DFT results

compound  symmetry  case  functional  calculated bandgap [eV]  measured
rubidium zinc chloride (Rb3ZnCl5)  I4/mcm  -  r²SCAN+rVV10  4.95  -
palladium germanide (Pd3Ge)  I4/mcm  -  HISS  0.00  -
Ba-Hg-Sn compound Ba2Hg3Sn  Cm  -  r²SCAN+rVV10  0.00  -
Cs2NbBrCl6  P-1  -  r²SCAN+rVV10  0.95  -
Hf4CuGa  P4/mcc  -  DFT (r2SCAN)  0.00  -
Ga3AsS3  R3m  -  r²SCANh  2.06  -
HfSSe  P3m1  -2% (0001) biaxial strain  HSE12s  0.65  -
fergusonite lanthanum niobate  -  uniaxial strain ε = +1.6% along [001]  M11  11.19  LaNbO4 (C2/c): optical gap 4.35 eV (from a fit that allows for excitons, at an unstated temperature, by diffuse reflectance, on a powder)